First-principles data

- C₁₁H₁₆Cl₃N₅Pd (P-1, no. 2): r2SCAN+rVV10 average Bader volume per Pd atom 18.4 Å3, average Bader volume per C atom 8.8 Å3, average Bader volume per N atom 13.5 Å3, average Bader volume per H atom 5.3 Å3, average Bader volume per Cl atom 29.3 Å3
- junction between In₀.₅₆₂₅Ga₀.₄₃₇₅As₀.₃₁₂₅P₀.₆₈₇₅ and In₀.₀₆₂₅Ga₀.₉₃₇₅As, coherently strained to (001)-oriented GaAs: HSE06 + spin-orbit coupling conduction band discontinuity ΔE_c (positive if higher in the second layer) -0.012 eV, valence band discontinuity ΔE_v (positive if higher in the first layer) -0.235 eV, calculated E_g(first layer) 1.438 eV, calculated E_g(second layer) 1.191 eV
- CsTl2CuBr5 (I4/mcm): hybrid DFT (HSE06) max. abs. magnetic moment per Cu atom (within atomic spheres) 0.59 Bohr magnetons
- YCu₂Zn₅ (Immm, no. 71): DFT (r2SCAN) Fermi-level density of states 0.39 per eV per atom
- ScNbO₄ (C2/c, no. 15): hybrid DFT (HSE06) calculated E_g^dir 5.14 eV, calculated E_g (with SOC) 4.99 eV, crystal density 5.11 g/cm³, ΔE vs. competing phases 41 meV atom⁻¹; vs experimental value: ScNbO4 (P2/c): optical gap 4.8 eV (from a fit with excitons, not a Tauc plot, at room temperature, by diffuse reflectance, on a powder); ScNbO4 (monoclinic wolframite-type, P2/c): band gap 4.8 eV (powder, UV-vis diffuse reflectance)
- Rb₂YNpTe₄ (P2/m, no. 10): r2SCAN+rVV10 total magnetic moment per atom 0.00 Bohr magnetons per atom
- KLiLaTe₄ (P4/nmm, no. 129): r2SCAN+rVV10 occupied Te 5s band center relative to the Fermi level -10.64 eV, 5p-projected electron count per Te site in the occupied bands 4.5, occupied Te 5p band center relative to the Fermi level -2.18 eV
- Ca(OH)I (P63mc), (21-30) surface: r2SCAN+rVV10 surface energy σ 0.41 J/m^2
- CoFeS₃ (Cmc2₁, no. 36): DFT (r2SCAN) average Bader volume per Co atom 9.6 Å3, average Bader volume per Fe atom 9.1 Å3, average Bader volume per S atom 16.1 Å3
- TmP₅ (P2₁/m, no. 11), hole-type charge carriers: hybrid DFT (HSE06) peak relaxation-time-normalized power factor at 300 K 5.0 ×10¹⁰ W/(m K² s), peak relaxation-time-normalized power factor at 600 K 15 ×10¹⁰ W/(m K² s), peak relaxation-time-normalized power factor at 900 K 26 ×10¹⁰ W/(m K² s)
- amorphous Zr–Al–O–N (29 at.% Zr, 8.7 at.% Al, 44.9 at.% O and 17.4 at.% N): r2SCAN+rVV10 (remark: a learned potential made the glass) harmonic lattice specific heat C_V at 500 K 0.572 J g⁻¹ K⁻¹, harmonic lattice specific heat C_V at 600 K 0.593 J g⁻¹ K⁻¹
- Cs₄LaAc₃Se₈ (R-3m, no. 166): r2SCAN+rVV10 5p-projected electron count per Cs site in the occupied bands 6.0, centre of gravity of the occupied Cs 5p states with respect to the top of the valence band -7.69 eV, 5d-projected electron count per La site in the occupied bands 1.7, 4f-projected electron count per La site in the occupied bands 0.2, centre of gravity of the occupied La 4f states with respect to the top of the valence band -0.45 eV, 6d-projected electron count per Ac site in the occupied bands 1.8
- (103)-oriented CaLaSn surface (I4/mmm, no. 139), top layer La, then Sn: DFT (r2SCAN) vacuum work function 2.31 eV
- CaAg4 (I4/m): DFT (r2SCAN) minimum Ag–Ag interatomic distance 2.81 Å, d_NN(Ca–Ag) 3.06 Å
- Rb₂Fe₂O(AsO₄)₂ (Pnma, no. 62): r2SCAN+U average Bader charge of Rb 0.89 e, average Bader charge of Fe 1.97 e, average Bader charge of As 2.80 e, average Bader charge of O -1.26 e
- HfTi₂Ni (P4/mmm, no. 123): DFT (r2SCAN) R(450 nm) 47 %, R(550 nm) 54 %, R(633 nm) 62 %, R(650 nm) 63 %